Calculated properties

* CoAuAl₂ (space group P4/mmm, No. 123): r²SCAN electrons per atom (filled shells, Co 3d) 8.0, band centre from the Fermi level (filled shells, Co 3d) -2.42 eV, electrons per atom (filled shells, Au 5d) 9.6, band centre from the Fermi level (filled shells, Au 5d) -6.24 eV, electrons per atom (filled shells, Al 3p) 2.4, band centre from the Fermi level (filled shells, Al 3p) -4.90 eV
* RbNa₂Ag₃P₂ (space group R-3m, No. 166): TASK hole mass (harmonic mean over directions) 0.338 m_e
* ErRh₃B₂ (space group P6/mmm, No. 191): r²SCAN plasma frequency 4.98 eV, rms Fermi velocity 5.94 ×10⁵ m/s, resistivity times mean free path 12.5 ×10⁻¹⁶ Ω m², lowest plasma frequency 2.87 eV, highest plasma frequency 7.61 eV, resistivity times mean free path along best axis 5.72 ×10⁻¹⁶ Ω m²
* BaPb(BO3)2 (space group R-3): r2SCAN shifted to the HSE06 gap onset of direct absorption at 1 per μm 4.09 eV, calculated onset above band gap 0.54 eV, onset of direct absorption at 10 per μm 4.50 eV, direct absorption at 589 nm 0.00 per μm, efficiency of an ideal solar cell 0.5 μm thick by direct absorption 0.0 %
* Si₂Se₃ (space group R-3m, No. 166): r2SCAN+rVV10 volume 20.7 Å³/atom
* Ti3Nb9AlSb3 (space group R3): r2SCAN with the coupling to phonons Sommerfeld coefficient γ in r2SCAN 104.34 mJ/(mol K²)
* ordered Zr₀.₅Ti₀.₅O₂ (space group P1, No. 1): r²SCAN (remark: signs depend on the cell's orientation) Pockels coefficient (r31) -0.84 pm/V, Pockels coefficient (r13) -0.64 pm/V, Pockels coefficient (r61) -0.62 pm/V, Pockels coefficient (r12) -0.61 pm/V, Pockels coefficient (r41) -0.46 pm/V, Pockels coefficient (r62) 0.46 pm/V
* Bi₄O₃(BO₃)₂ (space group P2₁/c, No. 14): r²SCAN volume 13.7 Å³/atom; vs expt.: volume = 13.55 Å³/atom (diffraction)
* Ba₂Hf₇O₁₆ (space group R-3, No. 148), at 600 K: r²SCAN lattice thermal conductivity 2.6 W/(m K), isotopically pure lattice thermal conductivity 2.6 W/(m K), lattice thermal conductivity in 100 nm grains 2.2 W/(m K), lattice thermal diffusivity 0.87 mm²/s, isochoric heat capacity 2.99 MJ/(m³ K), heat capacity weighted anharmonic linewidth percent of frequency 5.8
* LiTl₂CrCl₆ (space group P-3m1, No. 164): r2SCAN+U+rVV10 mean Bader basin volume (Li) 3.3 Å³, mean Bader basin volume (Tl) 30.5 Å³, mean Bader basin volume (Cr) 8.9 Å³, mean Bader basin volume (Cl) 27.4 Å³
* K₈LiTe (space group P-3m1, No. 164): r²SCAN net moment 0.00 μB/atom
* Li₃CeS₃ (space group R-3, No. 148): r²SCAN electrons per atom (filled shells, Ce 5d) 1.8, electrons per atom (filled shells, Ce 4f) 1.2, band centre from the valence band top (filled shells, Ce 4f) -0.35 eV, electrons per atom (filled shells, S 3p) 5.0, band centre from the valence band top (filled shells, S 3p) -3.21 eV
* LiTi₂Fe₂Rh₄Ge₃ (space group P-3m1, No. 164), double counting: fixed, bands: pbesol, kelvin: 600: PBEsol+DMFT at 600 K with a fixed double counting magnetic ions' share of the states at the poorer edge of the gap by DMFT, taken as 0 if there is no gap or a wide band sets it 0.00 %
* Cu₃Mn₄VTe₈ (space group P-42m, No. 111): r2SCAN+rVV10 bulk modulus 23 GPa
* Rb₂CaMgF₆ (space group Fm-3m, No. 225): SevenNet-0+D3(BJ) (machine-learned potential) lowest optical phonon at the zone centre (negative if imaginary) 74.37 cm⁻¹
* MgPd₉Sn₂ (space group P4/mmm, No. 123): r²SCAN elastic constant (C11) 192 GPa, elastic constant (C12) 140 GPa, elastic constant (C13) 142 GPa, elastic constant (C33) 188 GPa, elastic constant (C44) 75.0 GPa, elastic constant (C66) 70.2 GPa
* Sr₄CoSbO₈ (space group Cmmm, No. 65), at 300 K: r2SCAN+U lattice thermal conductivity 1.8 W/(m K), isotopically pure lattice thermal conductivity 1.8 W/(m K), lattice thermal conductivity in 100 nm grains 1.6 W/(m K), lattice thermal diffusivity 0.74 mm²/s, isochoric heat capacity 2.44 MJ/(m³ K), heat capacity weighted anharmonic linewidth percent of frequency 6.3
* BaMg₉Rh₂ (space group I4₁/amd, No. 141): r²SCAN states at the Fermi level 0.50 per eV per atom
* BaAlGe3 (space group Fmm2): r²SCAN interband ε2 (3 eV) 21, interband ε2 (5 eV) 6.3
* FeRuS₂ (space group P-4m2, No. 115): r2SCAN+rVV10 interband ε2 (0.5 eV) 31, interband ε2 (0.75 eV) 29, interband ε2 (1 eV) 24, interband ε2 (1.25 eV) 23, interband ε2 (1.5 eV) 22, interband ε2 (2 eV) 17
* Rb₄OBr₂ (space group I4/mmm, No. 139): HSE06 with spin–orbit coupling undoped Seebeck coefficient (a, 900 K) -322 μV/K, undoped Seebeck coefficient (c, 900 K) -1001 μV/K
* Zn3In2F8 (space group C2/m), at 300 K: r2SCAN+rVV10 lattice thermal conductivity 1.6 W/(m K), isotopically pure lattice thermal conductivity 1.6 W/(m K), lattice thermal conductivity in 100 nm grains 1.3 W/(m K), lattice thermal diffusivity 0.72 mm²/s, isochoric heat capacity 2.25 MJ/(m³ K), heat capacity weighted anharmonic linewidth percent of frequency 5.7
* single-layer Sb₂Te₃ supported on Mo(111): r2SCAN+rVV10 with HSE06 band edges (remark: this method failed a lab check: a barrier's change between two contacts, against spectra) electron barrier -0.556 eV, hole barrier 1.29 eV
* IrPTe (space group P21/c), at 300 K: r²SCAN median free path (heat carriers) 140 nm, median speed (heat carriers) 2.4 km/s, median lifetime (heat carriers) 60 ps